Calculated properties

Within r²SCAN shifted to the HSE06 gap, RbK2YV2O8 (P-3m1) is found to have a refractive index at long wavelengths of 1.82, an electronic permittivity of 3.31, a refractive index at 589 nm of 1.86, a birefringence at long wavelengths of 0.067, a birefringence at 589 nm of 0.071 and a Abbe number of 30. lithium niobite (LiNbO2) was studied in r²SCAN, where its shear modulus equals 111 GPa, its Young's modulus equals 273 GPa, its Poisson ratio equals 0.23, its density equals 5.75 g/cm³, its hydrostatic bulk modulus equals 158 GPa and its universal anisotropy index equals 1.3. Within HSE, VP4O12 (C2/c) is found to have a calculated least direct gap of 3.19 eV. Within r²SCAN+rVV10, In5As3Se3 (Pmm2) (T = 600 K) is found to have a frequency below which heat is carried in 100 nm grains (50%) of 43 cm-1 and a frequency below which heat is carried in 100 nm grains (90%) of 118 cm-1. TiN(001) on LaGaO3(120) (orthorhombic perovskite structure) was studied in r²SCAN+rVV10, where its spacing equals 1.87 Å. zirconium gold aluminum silicide (Zr3AuAl3Si2) (P-62m) was studied in r²SCAN, where its absorption of a small sphere in water (400 to 700 nm) equals 12 μm²/μm³ and its absorption of a small sphere in water (700 to 1350 nm) equals 4.1 μm²/μm³. Within r²SCAN, marcasite-type RuAs2 is found to have a field gradient Vzz (Ru) of 15.1 ×10²¹ V/m², a field gradient's asymmetry (Ru) of 0.80, a quadrupole coupling size (Ru) of 168 MHz, a highest NQR line (Ru) of 45.8 MHz, a field gradient Vzz (As) of -18.3 ×10²¹ V/m² and a field gradient's asymmetry (As) of 0.56. Within r²SCAN+rVV10, Zr2Te4O11Br2 (P-1) is found to have an elastic constant (C44) of 21.8 GPa, an elastic constant (C55) of 38.5 GPa, an elastic constant (C66) of 30.0 GPa, an elastic constant (C14) of 5.3 GPa, an elastic constant (C15) of 9.1 GPa and an elastic constant (C16) of -12.3 GPa. Within r²SCAN, barium zirconium titanium oxide (Ba2ZrTiO6) (Fm-3m) (T = 600 K) is found to have a lattice thermal conductivity of 3.2 W/(m K), an isotopically pure lattice thermal conductivity of 3.2 W/(m K), a lattice thermal conductivity in 100 nm grains of 2.9 W/(m K), a lattice thermal diffusivity of 1.1 mm²/s, an isochoric heat capacity of 2.86 MJ/(m³ K) and a heat capacity weighted anharmonic linewidth percent of frequency of 7.5. Within HSE06+D3, thallium barium telluride (Tl2BaTe2) (R-3m) is found to have a calculated band gap of 0.86 eV. barium lanthanum zinc oxide (BaLa2ZnO5) (I4/mcm) was studied in HSEsol (remark: of the electrons alone, at long wavelengths), where its refractive index equals 2.05 and its birefringence equals 0.0231. Experiment gives unstrained ZnO (P63mc) a band gap of 3.2 eV (bulk). zinc oxide (ZnO) (P3m1) (ε_biax = +2.4% in the (0001) plane, all other strains zero) was studied in GGA-PBEsol, where its calculated smallest direct gap equals 0.582 eV. Ta4Mo3 (R3m) was studied in BEEF-vdW, where its density of states within about 0.2 eV of the Fermi level equals 0.834 states/eV per atom. As measured, unstrained Mn2V2O7 (C2/m) has a volume of 12.85 Å³/atom (diffraction). Within GGA-PBEsol, β-Mn2V2O7 (C2/m) (-1.6% isotropic strain within the (001) plane) (remark: doubtful: it relaxed to a cell whose proportions differ from the given one's by over 8%) is found to have a volume of 11.8 Å³/atom. Within r²SCAN, the Nb 3d level in strontium niobium oxide (SrNb2O6) (C2/m) (reference: niobium, in space group 229) is found to have a binding energy from the valence band top of 204.42 eV, a binding energy shift of 2.12 eV, an initial state part of the shift of 0.02 eV and a screening part of the shift of 2.10 eV. Within HSE06+SOC, the In0.1875Ga0.8125As0.3125Sb0.6875/Al0.8125In0.1875Sb interface, strained to InAs (001) is found to have an electron barrier from the first layer into the second of 0.744 eV, a hole barrier from the first layer into the second of 0.186 eV, a calculated first layer's gap of 0.340 eV and a calculated second layer's gap of 1.27 eV.